Computed values

Formula	Symmetry	Functional	Result	lab value
Ba₂ZnReO₆	Fm3̄m, No. 225	r2SCAN	lattice constant a 8.100 Å	a = 8.106 Å (300 K, synchrotron X-ray powder diffraction)
Sc₃CuO	Cmcm, No. 63	r2SCAN	lattice constant a 3.299 Å; lattice constant b 11.31 Å; lattice constant c 8.666 Å; density 4.405 g/cm³; mean distance to the nearest neighbour 2.351 Å; shortest distance from Sc to its first shell of neighbours 2.262 Å	-